Formula; Space group; System; Functional; Remark; Result; experiment
tetragonal AlMn2Ni2; I4/mmm; -; r2SCAN+rVV10; -; atomic volume 12.2 A^3/atom; -
monoclinic zinc metavanadate (ZnV2O6); C2; -; PBEsol, harmonic; -; "PBEsol frequency of the lowest zone-center optical mode (imaginary given as negative) 33 cm^-1; PBEsol maximum zone-center phonon frequency without the nonanalytic term 991 cm^-1; lowest phonon frequency at cell-doubling q-points (PBEsol, negative if imaginary) 8 cm^-1; PBEsol highest phonon frequency ω_max 1021 cm^-1"; ZnV2O6 (C2/m): highest zone-centre phonon = 914 cm⁻¹ (powder, Raman)
10% CdTe-alloyed ZnTe:As (N_As = 10^19.35 cm⁻³, T_growth = 500 °C, anion share = 0.5); -; -; VASP (PBEsol with hybrid band edges); -; "log₁₀ of the hole density in cm⁻³ 19.18; acceptor binding energy 0.0519 eV; log10 of the compensating charge concentration in cm⁻³ 18.57; thermodynamic supersaturation 0.537 eV"; -
orthorhombic CsLi5O3; Pmma; -; PBE; -; calculated minimum vertical gap between the valence and conduction bands 2.99 eV; -
tetragonal Cl2F4PbRb2; I4/mmm; -; r2SCAN; -; "shear modulus 3 GPa; Young's modulus (Y) 10 GPa"; -
monoclinic B2MnV; C2/c; -; r2SCAN; -; atomic volume 8.7 A^3/atom; -
tetragonal La2LiP2; P4/nmm; -; r2SCAN; -; atomic volume 23.9 A^3/atom; -
orthorhombic titanium oxybromide (TiOBr); Pmmn; freestanding sheet, number of layers: 1; r2SCAN+rVV10; doubtful; cleavage energy 0.24 J/m^2; -